DFT results

Compound  Symmetry  Case  Functional  Remark  Result  measured
RbTl2Br4  P2/m  -  r2SCAN+rVV10  -  spacing between the uppermost valence band and the next one of like spin 0.66 eV  -
Ti4NbC4  I4/m  -  r2SCAN  -  plasma energy ħω_p 3.67 eV; Fermi velocity v_F (rms) 3.75 ×10⁵ m/s; ρ·λ 14.4 ×10⁻¹⁶ Ω m²; plasma frequency along the direction where it is lowest 3.16 eV; maximum plasma frequency 3.90 eV; ρλ along the most favorable axis 13.0 ×10⁻¹⁶ Ω m²  -
Sc2MgMnC  P4/mmm  -  r2SCAN  -  unscreened Drude ħω_p 2.59 eV; minimum Drude plasma frequency over polarization directions 2.51 eV; lowest volume plasmon energy E_p 13.78 eV; solar absorptance of an opaque sample 51 %; visible light transmittance of a 10 nm film 30 %; energy width ΔE of the hyperbolic window 0.00 eV  -
La12Ni6Ga  Im-3  -  r2SCAN  -  V/N 27.6 Å³/atom  -
(0 0 1)-oriented lanthanum oxyorthosilicate surface  C2/c  La termination above O, from the bulk band edges  r2SCAN  -  surface EA -0.06 eV  -
TiNb3B4  Pmm2  (001) surface, ending in Ti over B  r2SCAN  -  workfunction 3.49 eV  -
FrTiTe2  C2/c  -  r2SCAN+rVV10  -  energy above the convex hull 0.0 meV atom⁻¹; crystallographic density D_x 5.20 g/cm³; formation energy E_f calculated with spin–orbit coupling (SOC) -1.056 eV/atom  -
Rh2CdCu3  Cmmm  in the unit cell of Rh2CdZn3  r2SCAN  -  frequency of the lowest Γ-point optical mode (negative values denote imaginary frequencies) 72.77 cm-1  -
Y2Pt3Si  Pmc21  -  r2SCAN  -  V/N 19.0 Å³/atom  -
CsY2CuS4  Cmcm  -  derived from DFT (r2SCAN)  -  energy gap E_g of the r²SCAN calculation used as input to G₀W₀ 1.26 eV  -
RhPd2PtSn2  Pmc21  -  r2SCAN  -  shear modulus 43.2 GPa; Young modulus 119 GPa; negative ratio of transverse to axial strain 0.38; crystallographic density D_x 12.4 g/cm³; bulk modulus of elasticity 158 GPa; Ranganathan–Ostoja-Starzewski anisotropy index 0.43  -
(0 1 0)-oriented SrZn2F6 surface  C2/m  film thickness 6.0 Å  PBEsol  -  surface energy per unit area 0.44 J/m^2  -
Zn17FeW18N36  C2/m  -  r2SCAN  -  largest atomic magnetic moment 3.31 μB; magnetization 0.00 T; energetic preference for ferromagnetism over the lowest-lying alternative ordering -1 meV per magnetic atom  -
Sc4Co3Ga  P4/mmm  -  r2SCAN  -  reflectance at 450 nm 45 %; reflectance at 550 nm 43 %; reflectance at 633 nm 40 %; reflectance at 650 nm 40 %  -
NbHf2SiC4  P3m1  -  SCAN  -  density of states N(E) averaged over approximately E_F ± 0.2 eV 0.402 states/eV per atom  -
hafnium oxysulfate  Pnma  -  r2SCAN  -  Δa/a_0 in percent at a ΔV/V_0 of 1% 0.22; relative change in lattice constant b (%) for a volume expansion of 1% 0.43; % change in c per 1% change in cell volume 0.35  -
TiVIrAl  F-43m  -  r2SCAN  -  ⟨μ_spin(V)⟩ including induced moments 2.99 μB  -
K3Sm3NpS8  R-3m  -  r2SCAN+rVV10  -  shortest Np–S bond length 2.71 Å; shortest Sm–S bond length 2.80 Å; shortest K–S bond length 3.19 Å  -
NiTcO2  C2/m  -  HSE06  -  computed energy band gap 0.00 eV  -
RhTeS2  R-3m  -  r2SCAN  -  V/N 21.2 Å³/atom  -
wurtzite ZnS  P63mc  interstitial H  r2SCAN, against HSE06's band edges  -  donor level below the CBM 1.30 eV; deepest defect level measured from the nearest band edge 1.30 eV; acceptor energy level E_A measured from the top of the valence band 2.14 eV; formation energy of H_i⁺ at the VBM 0.38 eV  -
CaMn2O4  I41/a  -  r2SCAN+U  -  V/N 12.2 Å³/atom  CaMn2O4 (Pbcm): volume 10.91 Å³/atom (300 K, diffraction)
strontium hexafluorophosphate  P-4m2  -  r2SCAN  -  powder d_eff 0.23 pm/V; largest nonlinear optical coefficient d with fundamental and second harmonic polarised in the same direction 0.32 pm/V; Miller's rule coefficient Δ 0.411 pm/V  -
CaAu2P  Cm  -  r2SCAN  -  shortest Au–P bond length 2.36 Å; shortest Ca–P bond length 3.08 Å  -
MgZn5SiO8  Immm  -  r2SCAN  -  computed energy band gap 2.34 eV  -
silicon carbide  P3m1  -  r2SCAN  -  largest component of the Pockels tensor 0.43 pm/V; max. electro-optic FOM (n³r) 7.19 pm/V; largest electro-optic n³r normalised to the permittivity along the field 0.73 pm/V  -
LiScTe2  R-3m  -  r2SCAN-L  -  hole eff. mass (directional harmonic avg.) 0.332 m_e  -
Ca2Pt4Ge3Bi  P-4m2  -  r2SCAN  -  shortest Pt–Ge bond length 2.40 Å; shortest Pt–Bi bond length 2.74 Å; shortest Ca–Pt bond length 3.30 Å  -
K2CaV2O7  P-1  -  r2SCAN  -  Pugh's ratio B/G 1.51; P-wave velocity V_P 4.75 km/s; shear sound velocity 2.82 km/s; mean sound velocity v_m 3.12 km/s; Debye temperature (Θ_D) 368 K; κ_L,min 0.91 W m⁻¹ K⁻¹  -
Ti3VS4  P2/m  -  r2SCAN  -  electric field gradient (EFG) V_zz at vanadium nuclei 1.24 ×10²¹ V/m²; EFG asymmetry parameter η at the V site 0.53; V NQCC (absolute value) 1.55 MHz; highest NQR transition frequency for V 0.323 MHz  -
Mg4Ag15Ga  P4/mmm  -  r2SCAN  -  Ag 4d contribution to N(E_F) in states per eV per Ag atom 0.042; Ga 4s contribution to N(E_F) in states per eV per Ga atom 0.11; Ga 4p contribution to N(E_F) in states per eV per Ga atom 0.64  -
YBi2MnO6  P1  -  r2SCAN+U  without LO-TO splitting  top zone-centre optical mode 662 cm-1  -